With HSE06, we obtain for K3Na(SeO4)2 (tripotassium sodium diselenate) (C2/c, monoclinic) a computed smallest valence-to-conduction band separation at the same k-point of 5.96 eV and a computed band-gap energy (incl. SOC) of 5.96 eV.
With HSE06, we obtain for CeGe2O6 (C2/c, monoclinic) a computed smallest valence-to-conduction band separation at the same k-point of 3.98 eV and a computed band-gap energy (incl. SOC) of 3.87 eV.
With HSE06, we obtain for BaPdUO6 (P-31c) a computed smallest valence-to-conduction band separation at the same k-point of 2.97 eV, a computed band-gap energy (incl. SOC) of 2.76 eV and a computed minimum direct band gap with spin-orbit coupling of 2.76 eV.
With HSE06, we obtain for BaBr8NbTl2 (P2/m, monoclinic) a computed smallest valence-to-conduction band separation at the same k-point of 1.73 eV.
Calculations on CoSnO3 (cobalt metastannate) (R-3, rhombohedral) with HSE06 yield a computed smallest valence-to-conduction band separation at the same k-point of 2.78 eV and a computed band-gap energy (incl. SOC) of 2.75 eV.
Calculations on AlO8RbSe2 (P-3m1, trigonal) with HSE06 yield a computed smallest valence-to-conduction band separation at the same k-point of 5.27 eV and a computed band-gap energy (incl. SOC) of 5.24 eV.
With HSE06, we obtain for Mg2N4ReSr (Pmn21, orthorhombic) a computed smallest valence-to-conduction band separation at the same k-point of 1.22 eV.
Calculations on MgPaRb2Se4 (P2/m, monoclinic) with HSE06 yield a computed smallest valence-to-conduction band separation at the same k-point of 2.06 eV.
Calculations on Cd2GeTe4 (I-4, tetragonal) with HSE06 yield a computed smallest valence-to-conduction band separation at the same k-point of 1.29 eV, a computed band-gap energy (incl. SOC) of 1.00 eV and a computed minimum direct band gap with spin-orbit coupling of 1.00 eV.
Calculations on zinc-blende GeSi with HSE06+D3 yield a computed smallest valence-to-conduction band separation at the same k-point of 2.86 eV, a density ρ of 4.03 g/cm^3 and a decomposition energy (negative if stable) of 16 meV atom⁻¹.
With HSE06, we obtain for Ba4AsPBr2 (P2/m) a computed smallest valence-to-conduction band separation at the same k-point of 1.76 eV and a computed band-gap energy (incl. SOC) of 1.74 eV.
Calculations on KO2Sc (R-3m, rhombohedral) with HSE06 yield a computed smallest valence-to-conduction band separation at the same k-point of 5.90 eV.
Calculations on GdRbSTe (R3m, rhombohedral) with HSE06 yield a computed smallest valence-to-conduction band separation at the same k-point of 2.03 eV and a computed band-gap energy (incl. SOC) of 1.81 eV.
With HSE06, we obtain for BiCuO2 (Immm, orthorhombic) a computed smallest valence-to-conduction band separation at the same k-point of 1.70 eV, a computed band-gap energy (incl. SOC) of 1.56 eV and a computed minimum direct band gap with spin-orbit coupling of 1.62 eV.
With HSE06, we obtain for B4Ca3La2O20Si4 (P-1, triclinic) a computed smallest valence-to-conduction band separation at the same k-point of 6.82 eV, a density ρ of 3.89 g/cm^3 and a decomposition energy (negative if stable) of 55 meV atom⁻¹.
With r2SCAN, we obtain for β-lutetium pyrosilicate a computed smallest valence-to-conduction band separation at the same k-point of 5.31 eV. In the lab, it shows an optical gap of 7.15 eV (10 K, exciton peak in synchrotron VUV luminescence excitation).
Calculations on Ge4O7Rb2 (P-3m1, trigonal) with r2SCAN yield a computed smallest valence-to-conduction band separation at the same k-point of 3.88 eV.
With HSE06, we obtain for As4Ba3Ge2 (C2/c, monoclinic) a computed smallest valence-to-conduction band separation at the same k-point of 1.18 eV and a computed band-gap energy (incl. SOC) of 1.16 eV.
Calculations on CsKTlBi (F-43m) with r²SCAN+rVV10 yield a computed smallest valence-to-conduction band separation at the same k-point of 1.00 eV and a computed band-gap energy (incl. SOC) of 0.00 eV.
With r²SCAN+rVV10, we obtain for AgCe2Cs3Se6 (C2/m, monoclinic) a computed smallest valence-to-conduction band separation at the same k-point of 0.79 eV.
Calculations on C3H3F3NNaO3S (Pnma, orthorhombic) with HSE06 yield a computed smallest valence-to-conduction band separation at the same k-point of 7.99 eV and a computed band-gap energy (incl. SOC) of 7.76 eV.
With HSE06, we obtain for Ga2O6Sr3 (I4/mmm, tetragonal) a computed smallest valence-to-conduction band separation at the same k-point of 3.59 eV, a density ρ of 5.54 g/cm^3 and a decomposition energy (negative if stable) of 40 meV atom⁻¹.
Calculations on defect chalcopyrite Al2CdTe4 with r²SCAN+rVV10 yield a computed smallest valence-to-conduction band separation at the same k-point of 2.22 eV and a computed band-gap energy (incl. SOC) of 1.96 eV.
With HSE06, we obtain for Sr4MnF10 (I4/m) a computed smallest valence-to-conduction band separation at the same k-point of 6.72 eV.
With HSE06, we obtain for CaF2SiTi (P3m1, trigonal) a computed smallest valence-to-conduction band separation at the same k-point of 1.47 eV.
Calculations on C4H4N4O (P21/c, monoclinic) with HSE06 yield a computed smallest valence-to-conduction band separation at the same k-point of 4.82 eV and a computed band-gap energy (incl. SOC) of 4.77 eV.
Calculations on Ca3IrNaO6 (R-3c, rhombohedral) with HSE06 yield a computed smallest valence-to-conduction band separation at the same k-point of 1.42 eV.
Calculations on PtS2Sn (Pc, monoclinic) with r²SCAN+rVV10 yield a computed smallest valence-to-conduction band separation at the same k-point of 0.61 eV.
Calculations on Am2AtBr3 (P63mc, hexagonal) with HSE06 yield a computed smallest valence-to-conduction band separation at the same k-point of 1.88 eV.
Calculations on F10Pb3Zr (Cmcm, orthorhombic) with HSE06 yield a computed smallest valence-to-conduction band separation at the same k-point of 6.26 eV, a computed band-gap energy (incl. SOC) of 5.73 eV and a computed minimum direct band gap with spin-orbit coupling of 5.84 eV.
With HSE06, we obtain for B4CoF3KO6 (P21/c, monoclinic) a computed smallest valence-to-conduction band separation at the same k-point of 5.09 eV.
Calculations on Ba2CuMgMn2F14 (P-1) with r²SCAN+U yield a computed smallest valence-to-conduction band separation at the same k-point of 1.89 eV.